r²SCAN predicts that MgRh2Bi in Fm-3m has a mass density of 10.78 g/cc, a cohesive energy of 4.00 eV atom⁻¹ and a DOS(EF) of 0.40 per eV per atom.
GGA-PBE predicts that AgBiS2 in Fd-3m, No. 227 has a V/N of 23 Å³ per atom. In the lab, AgBiS2 (P-3m1) shows a volume of 22.79 Å³/atom (diffraction).
r²SCAN predicts that NaTi2N3 in Cmcm, No. 63 has a mass density of 3.65 g/cc and a cohesive energy of 5.56 eV atom⁻¹.
r2SCAN+rVV10 predicts that LiMgZn3P3 in Cm, No. 8 has a heat of formation of -0.5 eV atom⁻¹.
GGA-PBE predicts that tetragonal TlInSe2 in I4/mcm has a mass density of 6.64 g/cc, a decomposition energy (negative if stable) of -34 meV atom⁻¹ and a cohesive energy of 2.92 eV atom⁻¹. When TlInSe2 (I4/mcm) is measured, the density is 7.18 g/cm³ (tetragonal, single crystal, 293 K).
r²SCAN predicts that TlCuMnO2 in Ima2, No. 46 has a maximum magnetic moment on an individual atom of 3.85 μB, a saturation magnetization of 0.00 T and an energy of the lowest non-ferromagnetic order relative to the ferromagnetic state of -85 meV per magnetic atom.
r²SCAN predicts that USc2Zr2Pt5 in Cmcm has a maximum magnetic moment on an individual atom of 2.04 μB, a saturation magnetization of 0.00 T, a magnitude of the spin polarization at the Fermi level of 0.0 % and an energy of the lowest non-ferromagnetic order relative to the ferromagnetic state of -52 meV per magnetic atom.
HSE06@PBE gives MgZn2O3 in I-4m2, No. 119 (+2% biaxial strain in the (100) plane, other dimensions held) a calculated energy gap of 3.1 eV. Experimentally, MgZn2O3 (alloy, P63mc) has a band gap of 3.99 eV (film, optical transmission).
r2SCAN+rVV10 gives BiHgO2I in Cmcm, No. 63 a V/N of 21 Å³ per atom.
GGA-PBE gives FeRu3Ir4 in Cmmm, No. 65 (no spin) a bulk modulus B0 of 328 GPa.
r2SCAN+U gives KMnCl3 in P6322, No. 182 a V/N of 30 Å³ per atom.
Vashishta (force field) predicts that wurtzite SiC has a V/N of 10 Å³ per atom. In experiments on it, the volume is 10.34 Å³/atom (diffraction).
HSE predicts that NaAu3Se2 in C2/m, No. 12 has a calculated min. direct gap of 2.70 eV.
r²SCAN predicts that LiAgF3 in P-1, No. 2 has a heat of formation of -2.0 eV atom⁻¹.
r2SCAN+U predicts that LiHg2TiF6 in C2, No. 5 has a calculated energy gap of 0.0 eV.
r2SCAN+U gives Sr2FeCrO6 in P1, No. 1 a maximum magnetic moment on an individual atom of 3.84 μB, a saturation magnetization of 0.00 T and an energy of the lowest non-ferromagnetic order relative to the ferromagnetic state of -3 meV per magnetic atom.
DFT-LDA predicts that zinc-blende BP in F-43m, No. 216 (+1% uniaxial strain along [111]) has a calculated energy gap of 1.1 eV. Experimentally, unstrained BP (F-43m) has a band gap of 2.0 eV (298 K).
r²SCAN gives Zn3FeSe3S in Pmm2, No. 25 a mass density of 4.94 g/cc, a decomposition energy (negative if stable) of 40 meV atom⁻¹ and a cohesive energy of 3.19 eV atom⁻¹.
r²SCAN predicts that BaLaMoO4 in I4mm, No. 107 has a mass density of 6.81 g/cc, a decomposition energy (negative if stable) of 125 meV atom⁻¹ and a cohesive energy of 6.09 eV atom⁻¹.
r²SCAN gives BaPdAl in Cmcm, No. 63 a mass density of 6.16 g/cc, a decomposition energy (negative if stable) of 85 meV atom⁻¹, a cohesive energy of 3.80 eV atom⁻¹ and a DOS(EF) of 0.69 per eV per atom.
PET-MAD-S 1.6 (machine-learned potential) gives ordered In0.25Al0.75N in P3m1, No. 156 a V/N of 12 Å³ per atom.
r²SCAN gives LiZn2BO4 in I-42m, No. 121 a m*_DOS,e of 0.39 m0, an electron effective mass in the lightest direction of 0.37 m0, a heaviest principal electron mass of 0.41 m0, an energy separation to the next conduction band at the CBM of 3.25 eV, a valence-band DOS effective mass of 4.39 m0 and a minimum eigenvalue of the hole effective-mass tensor of 1.53 m0.
DFT-LDA gives NbCo2Al in P4/mmm, No. 123 a density of states N(E) averaged over approximately EF ± 0.2 eV of 0.707 states/eV per atom and an avg. Fermi velocity vF of 3.927 10⁵ m/s.
GGA-PBE predicts that TiVCSe in P-3m1 has a calculated energy gap of 0.0 eV.